ScFe₂Si₂ (Pbcm); r²SCAN (remark: without LO-TO splitting); top optical phonon 494 cm⁻¹
Sc₂NbZn (P4/mmm); MACE-MPA-0 (machine-learned potential) (remark: without LO-TO splitting); top optical phonon 182 cm⁻¹
Sb₄S₃ (R3̄m); rev-vdW-DF2 (remark: without LO-TO splitting); top optical phonon 250 cm⁻¹
Ba₂BiNbO₆ (R3̄); PBEsol (remark: without LO-TO splitting); top optical phonon 740 cm⁻¹
cristobalite-type germanium dioxide (P4₁2₁2); HSE06 (remark: without LO-TO splitting); top optical phonon 979 cm⁻¹ [observed: GeO2 (rutile, P42/mnm): highest zone-centre phonon = 870 cm⁻¹ (single crystal, nonpolarized backscattering Raman)]
BaHf₂F₁₁ (Ibam); r²SCAN (remark: has imaginary modes; without LO-TO splitting); top optical phonon 603 cm⁻¹
ordered Mg₀.₂₅Zn₀.₂₅Cd₀.₅Te (Cm), +3% biaxial strain parallel to (010); PBEsol (remark: without LO-TO splitting); top optical phonon 246 cm⁻¹
LaCu₂Ni₃ (P6/mmm); LDA (remark: without LO-TO splitting); top optical phonon 310 cm⁻¹
Ge5SSe2Te2 (R3m), -1% biaxial strain in the (0001) plane; r²SCAN (remark: without LO-TO splitting); top optical phonon 250 cm⁻¹
Mg₃Ir₂RhAl₃ (P6̄2m); PET-OMAD-S (machine-learned potential) (remark: without LO-TO splitting); top optical phonon 374 cm⁻¹
Zn₃STe₂ (Imm2); PBEsol (remark: without LO-TO splitting); top optical phonon 302 cm⁻¹
TiGeSi2O8 (Immm), -0.8% biaxial strain in the (001) plane; r²SCAN (remark: without LO-TO splitting); top optical phonon 921 cm⁻¹
β-manganese pyrovanadate (C2/m); r2SCAN+U (remark: has imaginary modes; without LO-TO splitting); top optical phonon 877 cm⁻¹
zinc silicate (I4̄2m); LDA (remark: without LO-TO splitting); top optical phonon 917 cm⁻¹
PtPdPb (C2/m); PET-OMat-S (machine-learned potential) (remark: without LO-TO splitting); top optical phonon 137 cm⁻¹
BaZnIn₂Ge (Imm2); PBEsol (remark: without LO-TO splitting); top optical phonon 192 cm⁻¹
MgSc₂GeO₆ (R3); r²SCAN (remark: without LO-TO splitting); top optical phonon 671 cm⁻¹
Ba₄Ti₃Se₁₀ (I4/mmm); SevenNet-l3i5 (machine-learned potential) (remark: without LO-TO splitting); top optical phonon 235 cm⁻¹
CaBiRhO₆ (P3̄1c); r²SCAN (remark: has imaginary modes; without LO-TO splitting); top optical phonon 651 cm⁻¹
ordered In₀.₈Ga₀.₂As (Imm2); SOGGA11 (remark: without LO-TO splitting); top optical phonon 250 cm⁻¹ [observed: In0.8Ga0.2As (alloy, F-43m): highest zone-centre phonon = 250 cm⁻¹ (far-infrared reflectivity)]
Ag₂HfP₂ (P3̄m1); PBEsol (remark: without LO-TO splitting); top optical phonon 297 cm⁻¹
Li2Al (C2/m); r²SCAN (remark: without LO-TO splitting); top optical phonon 393 cm⁻¹
TaRu₂Al₆ (Fmmm); PET-OMat-S (machine-learned potential) (remark: without LO-TO splitting); top optical phonon 389 cm⁻¹
ordered Hf₀.₅Ti₀.₅O₂ (P1); r²SCAN (remark: without LO-TO splitting); top optical phonon 806 cm⁻¹
Ti₃Co₇ (C2/m); MACE-MPA-0 (machine-learned potential) (remark: without LO-TO splitting); top optical phonon 279 cm⁻¹
LiC3O3N3H3Cl (R3m); r2SCAN+rVV10 (remark: without LO-TO splitting); top optical phonon 3200 cm⁻¹
La₂LuYTi₄O₁₀S₄ (Amm2); r²SCAN (remark: without LO-TO splitting); top optical phonon 887 cm⁻¹
K₂Na₂HgAs₂ (R3̄m); HSE06 (remark: without LO-TO splitting); top optical phonon 236 cm⁻¹
IrNiCu (I4mm), under an applied pressure of 2.5 GPa; PET-OMat-S (machine-learned potential) (remark: without LO-TO splitting); top optical phonon 258 cm⁻¹
Mg₄Nb₂Se₉ (P6₃/m); MACE-MPA-0+D3(BJ) (machine-learned potential) (remark: without LO-TO splitting); top optical phonon 314 cm⁻¹
SrGeO3 (P212121); r²SCAN (remark: without LO-TO splitting); top optical phonon 814 cm⁻¹
Ta₅Ru (C2/m), uniaxial strain ε = -1.5% along [010]; PET-OMat-S (machine-learned potential) (remark: without LO-TO splitting); top optical phonon 192 cm⁻¹